Calculated properties

At the r2SCAN level, the zirconium ruthenium antimonide Zr2Ru3Sb2 (space group R3m, #160) (at 600 K) shows a lattice thermal conductivity (k_L) of 5.6 W m⁻¹ K⁻¹, a phonon thermal conductivity of the isotopically pure crystal of 5.8 W m⁻¹ K⁻¹, a κ_ph with boundary scattering for 100 nm grains of 4.4 W m⁻¹ K⁻¹, a lattice thermal diffusivity of 2.5 mm²/s, an isochoric heat capacity per unit volume of 2.22 MJ/(m³ K) and a specific-heat-weighted anharmonic phonon linewidth in percent of frequency of 0.86.
According to r2SCAN, BiInTa2O8 (space group P-1) (at 600 K) has a lattice thermal conductivity κ_L in the a direction of 1.6 W m⁻¹ K⁻¹, a κ_L along b of 1.5 W m⁻¹ K⁻¹ and a lattice thermal conductivity along the c axis of 1.5 W m⁻¹ K⁻¹.
At the r2SCAN+rVV10 level, the barium strontium magnesium arsenide BaSrMgAs2 (space group Cmc21, #36) (at 600 K) shows a lattice thermal conductivity κ_L in the a direction of 1.6 W m⁻¹ K⁻¹, a κ_L along b of 0.94 W m⁻¹ K⁻¹ and a lattice thermal conductivity along the c axis of 1.3 W m⁻¹ K⁻¹.
At the r2SCAN+U level, CeVO4 (space group I41/amd) (at 300 K) shows a lattice thermal conductivity (k_L) of 7.9 W m⁻¹ K⁻¹, a phonon thermal conductivity of the isotopically pure crystal of 7.9 W m⁻¹ K⁻¹, a κ_ph with boundary scattering for 100 nm grains of 5.4 W m⁻¹ K⁻¹, a lattice thermal diffusivity of 3.7 mm²/s, an isochoric heat capacity per unit volume of 2.12 MJ/(m³ K) and a specific-heat-weighted anharmonic phonon linewidth in percent of frequency of 1.8.
According to r2SCAN, the strontium calcium gallium nitride SrCaGa2N2 (space group P4mm, #99) (at 300 K) (remark: metallic, and in good metals electrons carry most of the heat; the lattice part leaves out scattering by electrons, so may be too high) has a lattice thermal conductivity κ_L in the a direction of 3.1 W m⁻¹ K⁻¹, a κ_L along b of 3.1 W m⁻¹ K⁻¹ and a lattice thermal conductivity along the c axis of 1.7 W m⁻¹ K⁻¹.
According to r2SCAN+rVV10, Ga2Se2S (space group I41md, #109) (at 600 K) has a lattice thermal conductivity κ_L in the a direction of 1.3 W m⁻¹ K⁻¹, a κ_L along b of 1.3 W m⁻¹ K⁻¹ and a lattice thermal conductivity along the c axis of 1.0 W m⁻¹ K⁻¹.
At the r2SCAN+U level, the magnesium nickel oxide MgNiO3 (space group R-3, #148) (at 300 K) shows a lattice thermal conductivity κ_L in the a direction of 28 W m⁻¹ K⁻¹, a κ_L along b of 28 W m⁻¹ K⁻¹ and a lattice thermal conductivity along the c axis of 20 W m⁻¹ K⁻¹.
According to r2SCAN, the gadolinium scandium oxide Gd3ScO6 (space group Cmc21, #36) (at 600 K) has a lattice thermal conductivity (k_L) of 2.2 W m⁻¹ K⁻¹, a phonon thermal conductivity of the isotopically pure crystal of 2.2 W m⁻¹ K⁻¹, a κ_ph with boundary scattering for 100 nm grains of 1.8 W m⁻¹ K⁻¹, a lattice thermal diffusivity of 0.79 mm²/s, an isochoric heat capacity per unit volume of 2.79 MJ/(m³ K) and a specific-heat-weighted anharmonic phonon linewidth in percent of frequency of 5.4.
At the r2SCAN+rVV10 level, the scandium indium sulfide ScInS3 (space group P21/m, #11) (at 300 K) shows a lattice thermal conductivity κ_L in the a direction of 1.7 W m⁻¹ K⁻¹, a κ_L along b of 3.2 W m⁻¹ K⁻¹ and a lattice thermal conductivity along the c axis of 0.89 W m⁻¹ K⁻¹.
At the r2SCAN+U level, the zinc cobalt tungsten oxide Zn2CoWO6 (space group R3, #146) (at 300 K) shows a lattice thermal conductivity (k_L) of 2.6 W m⁻¹ K⁻¹, a phonon thermal conductivity of the isotopically pure crystal of 2.6 W m⁻¹ K⁻¹, a κ_ph with boundary scattering for 100 nm grains of 2.1 W m⁻¹ K⁻¹, a lattice thermal diffusivity of 0.85 mm²/s, an isochoric heat capacity per unit volume of 3.02 MJ/(m³ K) and a specific-heat-weighted anharmonic phonon linewidth in percent of frequency of 5.2.
According to r2SCAN, the calcium palladium fluoride CaPdF4 (space group I4/mcm, #140) (at 600 K) has a lattice thermal conductivity κ_L in the a direction of 2.8 W m⁻¹ K⁻¹, a κ_L along b of 2.8 W m⁻¹ K⁻¹ and a lattice thermal conductivity along the c axis of 3.6 W m⁻¹ K⁻¹.
At the r2SCAN+rVV10 level, GeAsP (space group C2, #5) (at 300 K) shows a lattice thermal conductivity (k_L) of 15 W m⁻¹ K⁻¹, a phonon thermal conductivity of the isotopically pure crystal of 16 W m⁻¹ K⁻¹, a κ_ph with boundary scattering for 100 nm grains of 5.5 W m⁻¹ K⁻¹, a lattice thermal diffusivity of 10 mm²/s, an isochoric heat capacity per unit volume of 1.47 MJ/(m³ K) and a specific-heat-weighted anharmonic phonon linewidth in percent of frequency of 0.54.
At the r2SCAN+U level, Na2Co(SeO4)2·2H2O (space group P-1, #2) (at 300 K) shows a lattice thermal conductivity (k_L) of 1.9 W m⁻¹ K⁻¹, a phonon thermal conductivity of the isotopically pure crystal of 1.9 W m⁻¹ K⁻¹, a κ_ph with boundary scattering for 100 nm grains of 1.7 W m⁻¹ K⁻¹, a lattice thermal diffusivity of 0.77 mm²/s and an isochoric heat capacity per unit volume of 2.49 MJ/(m³ K).
At the r2SCAN level, NdBi2O4Cl (space group P4/mmm, #123) (at 300 K) shows a lattice thermal conductivity κ_L in the a direction of 8.0 W m⁻¹ K⁻¹, a κ_L along b of 8.0 W m⁻¹ K⁻¹ and a lattice thermal conductivity along the c axis of 1.1 W m⁻¹ K⁻¹.
According to r2SCAN, LiNbO3-type ZnTiO3 (space group R3c, #161) (at 600 K) has a lattice thermal conductivity κ_L in the a direction of 2.9 W m⁻¹ K⁻¹, a κ_L along b of 2.9 W m⁻¹ K⁻¹ and a lattice thermal conductivity along the c axis of 3.1 W m⁻¹ K⁻¹.
According to r2SCAN, Sc(TeO3)F (space group Pnna, #52) (at 600 K) has a lattice thermal conductivity κ_L in the a direction of 1.7 W m⁻¹ K⁻¹, a κ_L along b of 1.5 W m⁻¹ K⁻¹ and a lattice thermal conductivity along the c axis of 1.8 W m⁻¹ K⁻¹.
At the r2SCAN level, the yttrium copper antimonide Y3Cu3Sb4 (space group I-43d, #220) (at 300 K) shows a lattice thermal conductivity (k_L) of 2.5 W m⁻¹ K⁻¹, a phonon thermal conductivity of the isotopically pure crystal of 2.5 W m⁻¹ K⁻¹, a κ_ph with boundary scattering for 100 nm grains of 1.9 W m⁻¹ K⁻¹, a lattice thermal diffusivity of 1.4 mm²/s, an isochoric heat capacity per unit volume of 1.82 MJ/(m³ K) and a specific-heat-weighted anharmonic phonon linewidth in percent of frequency of 1.0. Experimentally, it has a thermal conductivity of 3.8 W/(m K) (300 K, less the electrons' part).
According to r2SCAN+U, the copper nickel gold oxide CuNiAuO4 (space group Imma, #74) (at 300 K) (remark: metallic, and in good metals electrons carry most of the heat; the lattice part leaves out scattering by electrons, so may be too high) has a lattice thermal conductivity (k_L) of 7.6 W m⁻¹ K⁻¹, a phonon thermal conductivity of the isotopically pure crystal of 7.6 W m⁻¹ K⁻¹, a κ_ph with boundary scattering for 100 nm grains of 4.7 W m⁻¹ K⁻¹, a lattice thermal diffusivity of 2.5 mm²/s, an isochoric heat capacity per unit volume of 3.04 MJ/(m³ K) and a specific-heat-weighted anharmonic phonon linewidth in percent of frequency of 3.1.
At the r2SCAN+U level, the magnesium nickel oxide MgNi2O3 (space group P-3m1, #164) (at 300 K) shows a lattice thermal conductivity κ_L in the a direction of 24 W m⁻¹ K⁻¹, a κ_L along b of 24 W m⁻¹ K⁻¹ and a lattice thermal conductivity along the c axis of 20 W m⁻¹ K⁻¹.
According to r2SCAN, the rubidium holmium oxide RbHoO2 (space group R-3m, #166) (at 600 K) has a lattice thermal conductivity κ_L in the a direction of 4.6 W m⁻¹ K⁻¹, a κ_L along b of 4.6 W m⁻¹ K⁻¹ and a lattice thermal conductivity along the c axis of 2.2 W m⁻¹ K⁻¹.
At the r2SCAN+rVV10 level, orthorhombic PdSe2 (space group Pbca, #61) (at 600 K) shows a lattice thermal conductivity κ_L in the a direction of 5.1 W m⁻¹ K⁻¹, a κ_L along b of 6.4 W m⁻¹ K⁻¹ and a lattice thermal conductivity along the c axis of 0.54 W m⁻¹ K⁻¹.
According to r2SCAN, EuBi2O4Cl (space group P4/mmm) (at 300 K) has a lattice thermal conductivity κ_L in the a direction of 10 W m⁻¹ K⁻¹, a κ_L along b of 10 W m⁻¹ K⁻¹ and a lattice thermal conductivity along the c axis of 1.3 W m⁻¹ K⁻¹.
According to r2SCAN+U, inverse spinel NiGa2O4 (space group P4122, #91) (at 300 K) has a lattice thermal conductivity κ_L in the a direction of 36 W m⁻¹ K⁻¹, a κ_L along b of 36 W m⁻¹ K⁻¹ and a lattice thermal conductivity along the c axis of 38 W m⁻¹ K⁻¹. Measurements on NiGa2O4 (alloy, Fd-3m) find a thermal conductivity of 4 W/(m K) (film, 40 nm, 295 K, time-domain thermoreflectance) and a thermal conductivity of 9 W/(m K) (film, 50 nm, 295 K, time-domain thermoreflectance).
According to r2SCAN+rVV10, As2P (space group C2/m, #12) (at 300 K) has a lattice thermal conductivity (k_L) of 13 W m⁻¹ K⁻¹, a phonon thermal conductivity of the isotopically pure crystal of 13 W m⁻¹ K⁻¹, a κ_ph with boundary scattering for 100 nm grains of 7.0 W m⁻¹ K⁻¹, a lattice thermal diffusivity of 8.7 mm²/s, an isochoric heat capacity per unit volume of 1.46 MJ/(m³ K) and a specific-heat-weighted anharmonic phonon linewidth in percent of frequency of 0.57.